Computed values

Measurements on Ca1 O3 Zr1 (Pnma) find a bulk modulus of 154 GPa. We ran r2SCAN meta-GGA on Ca1 O3 Zr1 in No. 63 and found that its gap slope with pressure is 12.4 meV/GPa, its calculated gap slope with log volume is -2.04 eV, its calculated least direct gap slope with log volume is -2.04 eV and its hydrostatic bulk modulus is 164 GPa.
We ran r2SCAN with HSE06 band edges on Mg vacancy in La2MgTiO6 in P21/c (in the growth that favours it most) and found that its formation energy with Fermi level at valence band top (charge +4) is 0.28 eV, its formation energy with Fermi level at valence band top (charge +2) is 1.74 eV, its formation energy with Fermi level at valence band top (charge +1) is 3.01 eV, its formation energy with Fermi level at valence band top (charge 0) is 4.18 eV and its formation energy with Fermi level at valence band top (charge -2) is 5.93 eV.
We ran r2SCAN+SOC on a neutral vacant Pt site (Va_Pt) in In6 Pt1 in No. 123 (supercell size: 28 atoms, chemical potential limit: Pt-rich) and found that its defect formation energy is 1.45 eV.
When electrons in Zn2SiSe4 in I-42m is calculated with r2SCAN + spin-orbit coupling, the highest power factor over relaxation time (300 K) is 4.8 ×10¹⁰ W/(m K² s), the highest power factor over relaxation time (600 K) is 19 ×10¹⁰ W/(m K² s) and the highest power factor over relaxation time (900 K) is 41 ×10¹⁰ W/(m K² s).
When Au3 Hf1 in No. 59 is calculated with r2SCAN meta-GGA (remark: without LO-TO splitting), the top optical phonon is 156 cm-1.
We ran r2SCAN with HSE06 band edges on a vacant P site (Va_P) in As1 Ge2 P3 Zn2 in No. 5 (Wyckoff position 2b at (0, 0.76, 0.5)) (remark: further charges may be stable) and found that its zero phonon line (electron capture at charge 0) is 1.01 eV, its relaxation energy (electron capture at charge 0) is 0.19 eV, its mean phonon energy (electron capture at charge 0) is 27 meV, its lower bound on the Huang Rhys factor (electron capture at charge 0) is 7.0, its classical barrier to nonradiative capture (electron capture at charge 0) is 0.92 eV and its emission peak if radiative (electron capture at charge 0) is 0.83 eV.
When Ag1 Mg5 Rh4 in No. 123 is calculated with r2SCAN meta-GGA, the states at the Fermi level is 0.38 per eV per atom.
We ran r2SCAN meta-GGA on a (211) slab of Ba4 Ir3 Li1 N6 in No. 229 and found that its surface ionization energy is 4.61 eV.
We ran r2SCAN meta-GGA on Al8 Mo1 Zr3 in No. 160 and found that its permittivity at 633 nm (ε1) is 6.9 and its permittivity at 633 nm (ε2) is 25.
We ran r2SCAN meta-GGA on MgCd2Hg2S5 in Imm2 and found that its lowest optical phonon at the zone centre (negative if imaginary) is 20.55 cm⁻¹, its mean lattice thermal conductivity at 300 K is 1.545 W/(m K) and its mean lattice thermal conductivity at 300 K with a single isotope of each element is 1.575 W/(m K).
We ran r2SCAN with HSE06 band edges on ZrSi2 on CdSe(000-1) (remark: this method failed a lab check: a barrier's change between two contacts on one III–V crystal; this method failed a lab check: a barrier's change between two nitrides or other such compounds on Si or Ge) and found that its electron barrier is 0.02 eV and its hole barrier is 1.40 eV.
When Mg4 N8 Ta3 Ti1 in No. 166 is calculated with r2SCAN meta-GGA, the energy of formation is -1.36 eV/atom.
When Mo1 Pd8 in No. 139 (biaxially strained by +1.5% in the (001) plane, cell otherwise fixed) is calculated with DFT (PBEsol), the energy relative to the unstrained cell is 9.082 meV/atom and the mean in-plane stress, positive in tension is 6.340 GPa.
When VB2 on AlSb(001) is calculated with r2SCAN with HSE06 band edges (remark: this method failed its lab check), the electron barrier is 0.83 eV and the hole barrier is 0.74 eV.
We ran r2SCAN meta-GGA on Pt2 Ru1 Sc3 in No. 164 and found that its resistivity times mean free path along worst axis is 9.78 ×10⁻¹⁶ Ω m².
We ran r2SCAN+rVV10 on NaCuTeSe3 in P21/m and found that its quadrupole coupling size (Cu) is 12.0 MHz, its highest NQR line (Cu) is 6.42 MHz, its field gradient Vzz (Te) is -7.11 ×10²¹ V/m² and its field gradient's asymmetry (Te) is 0.47.
We ran r2SCAN meta-GGA on Ca2Sc2Sb2O in I4/mmm and found that its net moment is 0.00 μB/atom.
Experiment gives NaF (Fm-3m) a highest zone-centre phonon of 250.5 cm⁻¹. We ran rev-vdW-DF2 on rock-salt NaF in Fm-3m (remark: without LO-TO splitting) and found that its top optical phonon is 246 cm-1.
When Al1 Bi1 Cl6 in No. 14 is calculated with r2SCAN+rVV10, the bulk over shear modulus is 1.56, the longitudinal sound speed is 2.53 km/s, the transverse sound speed is 1.48 km/s, the mean sound speed is 1.65 km/s, the Debye temperature is 161 K and the minimum lattice thermal conductivity is 0.33 W/(m K).
When TaCuGe in P63/mmc (on the lattice of ZrCuGe) is calculated with HISS, the density of states within about 0.2 eV of the Fermi level is 0.371 states/eV per atom.
When Hf1 O6 Sr2 Ti1 in No. 225 is calculated with r2SCAN meta-GGA (remark: has imaginary modes), the electronic permittivity is 4.73, the refractive index is 2.17, the birefringence is 0.000, the reflectance below the gap is 0.137, the electronic polarisability is 17.1 Å³ per formula unit and the highest polar longitudinal frequency is 770 cm-1.
When Ho1 O9 Ta3 in No. 11 is calculated with G0W0 with the Bethe-Salpeter equation (from r2SCAN) (remark: estimated for the indirect exciton, with the direct one at 4.73 eV; 4f levels left out), the calculated optical gap by G0W0 and the Bethe-Salpeter equation is 4.61 eV.
When Fe3 N2 in No. 57 is calculated with r2SCAN meta-GGA, the net moment is 0.00 μB/atom.
We ran r2SCAN meta-GGA on Np2 O7 Rb2 in No. 74 and found that its distance to the next valence band of its spin is 0.00 eV and its distance to the valence top of the other spin is 0.14 eV.